Task: estimate the DFT-r2SCAN result for CaIr2Ge2 (I4/mmm).
Answer: mean linear CTE at 300 K 9.5 ×10⁻⁶ K⁻¹, mean CLTE, 300 K to 1000 K 9.9 ×10⁻⁶ K⁻¹, mean linear CTE at 300 K (full QHA) 10.1 ×10⁻⁶ K⁻¹, mode-averaged Grüneisen parameter ⟨γ⟩ at T = 300 K 1.65, (∂P/∂T)_V at 300 K 3.6 MPa/K and relative volume increase due to zero-point motion 0.36 % of volume

Task: estimate the DFT-r2SCAN result for HfNi4P2 (P42/mnm).
Answer: mean linear CTE at 300 K 10.7 ×10⁻⁶ K⁻¹, mean CLTE, 300 K to 1000 K 11.6 ×10⁻⁶ K⁻¹, mean linear CTE at 300 K (full QHA) 11.4 ×10⁻⁶ K⁻¹, electronic contribution to the thermal expansion coefficient 0.1 ×10⁻⁶ K⁻¹, mode-averaged Grüneisen parameter ⟨γ⟩ at T = 300 K 2.13 and (∂P/∂T)_V at 300 K 6.7 MPa/K

Task: estimate the DFT-r2SCAN result for ZnSeO3 (zinc selenite) (Pbca).
Answer: mean linear CTE at 300 K 12.4 ×10⁻⁶ K⁻¹, mean linear CTE at 300 K (full QHA) 13.7 ×10⁻⁶ K⁻¹, mode-averaged Grüneisen parameter ⟨γ⟩ at T = 300 K 0.70, (∂P/∂T)_V at 300 K 1.6 MPa/K, relative volume increase due to zero-point motion 0.74 % of volume and volume V at T = 300 K 13.71 Å³ per atom
Measurements on ZnSeO3 (Pbca) find a volume of 13.40 Å³/atom (diffraction).